Calculated properties

r2SCAN gives monoclinic NbVSb$_4$ in Cm an average volume per atom of 21.9 A^3/atom.
PBEsol predicts that tetragonal Li$_{10}$Zn$_4$O$_9$ in P4$_2$/nmc (+1% biaxial strain in the (001) plane) has an average volume per atom of 9.5 A^3/atom.
r²SCAN+rVV10 predicts that monoclinic C$_{17}$H$_{18}$O$_3$ in Cc has an average volume per atom of 8.6 A^3/atom.
r²SCAN+rVV10 predicts that Fr2NbI2Br4 in I4/mmm has an average volume per atom of 38.2 A^3/atom.
PBEsol gives CaNiO3 in P63mc an average volume per atom of 11.1 A^3/atom.
SG4 predicts that tetragonal MoIr$_3$Al$_2$ in P4/mmm has an average volume per atom of 13.7 A^3/atom.
r²SCAN+SOC gives BaSr3Co2Pd2N2 in Fmmm (-0.5% biaxial strain in the (010) plane) an average volume per atom of 20.7 A^3/atom.
AFQMC gives monoclinic Mg$_7$Si$_4$O$_{14}$(OH)$_2$ in C2 (on the r2SCAN structure) (remark: in a supercell of 29 atoms, carried to the infinite crystal by the RPA) an average volume per atom of 9.3 A^3/atom. Measurements on Mg7Si4O14(OH)2 (Pmma) find a volume of 9.28 Å³/atom (diffraction).
r2SCAN predicts that trigonal YNbF$_6$ in P312 has an average volume per atom of 17.2 A^3/atom.
HSEsol predicts that tetragonal MgZn$_3$S$_4$ in I$\bar{4}$2m has an average volume per atom of 20.0 A^3/atom.
r2SCAN gives trigonal YBiTeO$_6$ in P$\bar{3}$1c an average volume per atom of 14.3 A^3/atom.
r²SCAN+rVV10 gives orthorhombic AlGeTe$_3$ in Cmc2$_1$ an average volume per atom of 30.2 A^3/atom.